DFT results

[MACE-MPA-0 (machine-learned potential)] NbTaHfN₃ [I4mm]: min. optical phonon freq. at Γ (imag. as negative) = 81.76 1/cm
[r²SCAN+rVV10] Cd₂SrBa₂As₄ [C2/m]: magnetization M = 0.00 μ_B/atom
[DFT-PBE] cesium silver antimony chloride double perovskite, under an applied pressure of 6 GPa: average electron effective mass = 0.35 mₑ
[DFT-PBEsol] ScHfZr2 [P-6m2]: electron-phonon resistivity at 300 K = 69.9 μΩ cm
[hybrid DFT (HSE06)] beta-lutetium borate (remark: without LO-TO splitting): maximum zone-center phonon frequency (no LO-TO splitting) = 1269 1/cm
[DFT-PBE] FeHfTaO6 [P-421m]: E_form = -2.57 eV atom⁻¹
[DFT-PBEsol] NbH2 [Fm-3m], on the lattice of VH2: electron-phonon coupling strength λ = 0.369, electron mean free path (EMFP) at room temperature = 12.25 nm
[AM05+SOC] wurtzite InN [P63mc], -1.2% biaxial strain in the (0001) plane: theoretical Eg = 0.00 eV [experimental value: unstrained InN (wurtzite, P63mc): band gap 0.7 eV (298 K, approximate)]
[DFT (r2SCAN)] PtLaAsO₆ [P312]: E_form = -1.89 eV atom⁻¹
[r²SCAN+rVV10] NiLaSi [P4/nmm]: density ρ = 6.30 g/cm^3, energy relative to the most stable decomposition products = 32 meV per atom, E_coh = 5.38 eV atom⁻¹, total DOS at the Fermi energy = 0.68 per eV per atom
[DFT (r2SCAN)] Ga₂Sb₂Te₅ [P3m1]: high-frequency dielectric constant = 20.19
[GFN1-xTB (tight binding)] fluorite-type CoSi2 [Fm-3m], -0.75% uniaxial strain along [001]: min. optical phonon freq. at Γ (imag. as negative) = 304.5 1/cm
[TPSS] TiTaRu2 [P4/mmm] (remark: doubtful: it includes the strain energy of another functional's geometry): E_form = -0.55 eV atom⁻¹
[r²SCAN+rVV10] S₂Br₂ (disulfur dibromide) [Aea2]: density ρ = 2.70 g/cm^3, energy relative to the most stable decomposition products = 61 meV per atom, E_coh = 2.27 eV atom⁻¹
[DFT (r2SCAN)] Rb2PtO2 [Immm], no spin: density ρ = 7.27 g/cm^3, E_coh = 3.72 eV atom⁻¹
[r²SCAN, from the optical spectrum] Pt₉Pd₆IrP₂ [Cm]: ωp,intra = 2.64 eV
[hybrid DFT (HSE06)] KH [P63/mmc]: theoretical Eg = 4.50 eV
[PET-OMat-S+D3(BJ) (machine-learned potential)] LiSrTiH6 [F-43m]: bulk modulus B = 37 GPa
[DFT (r2SCAN)] delafossite AgLuO₂: density ρ = 8.38 g/cm^3, energy relative to the most stable decomposition products = -4 meV per atom, E_coh = 5.69 eV atom⁻¹
[DFT-PBEsol] ZnO [F-43m], +1% biaxial strain in the (111) plane: bulk modulus B = 140 GPa [experimental value: unstrained ZnO (wurtzite, P63mc): bulk modulus 139 GPa]
[DFT (r2SCAN)] Lu3Ir8B6 [Fmmm]: E_form = -0.78 eV atom⁻¹
[DFT (r2SCAN)] Sn₂Mg₃P₄Te [P1]: density ρ = 3.52 g/cm^3, energy relative to the most stable decomposition products = 47 meV per atom, E_coh = 3.24 eV atom⁻¹
[DFT (r2SCAN)] WSi₂N₄ [P6₃/mmc]: electron density-of-states effective mass = 1.97 mₑ, effective electron mass mn* in the direction of lowest mass = 0.34 mₑ, energy of the next band above the CBM at the same k-point, relative to the CBM = 0.00 eV, DOS effective mass md* for holes = 1.01 mₑ, hole effective mass in the lightest direction = 0.89 mₑ, maximum eigenvalue of the hole effective-mass tensor = 1.41 mₑ
[r²SCAN+D3(BJ)] MoWS₂Se₂ [Pm], sheet, 1L: cleavage energy Ecl = 0.44 J m-2
[DFT (r2SCAN)] ScSr₂AsO₆ [P3̄m1]: mean atomic volume = 12.3 Å³/atom
[DFT (r2SCAN)] W2B [I4/m]: mean atomic volume = 12.3 Å³/atom [experimental value: W2B (I4/mcm): volume 12.26 Å³/atom (diffraction)]
[r²SCAN+rVV10] dolomite-type BaSnB₂O₆: pressure coefficient of the mean refractive index = 1.99 10⁻³ per GPa, highest photoelastic stress coefficient = 7.7 per TPa, highest AO figure of merit for longitudinal acoustic waves = 0.71 10⁻¹⁵ s³/kg, maximum n⁷p²/(ρv) for Brillouin scattering = 32.3 10⁻⁹ m² s/kg
[DFT (r2SCAN)] ZrCuSiAs-type LaZnAsO [P4/nmm]: modulus of elasticity in shear = 42 GPa, E = 106 GPa
[DFT (r2SCAN)] AlGa₄Cu₃O₁₂ [Cm]: density ρ = 5.60 g/cm^3, energy relative to the most stable decomposition products = 62 meV per atom, E_coh = 4.67 eV atom⁻¹
[DFT (r2SCAN)] MAX-phase Nb₂CGa: E_form = -0.64 eV atom⁻¹
[DFT (r2SCAN)] Na₃AsTe₃ [R3m]: E_form = -0.69 eV atom⁻¹
[DFT-PBE] K₃BP₂ [R3̄c]: magnetization M = 0.00 μ_B/atom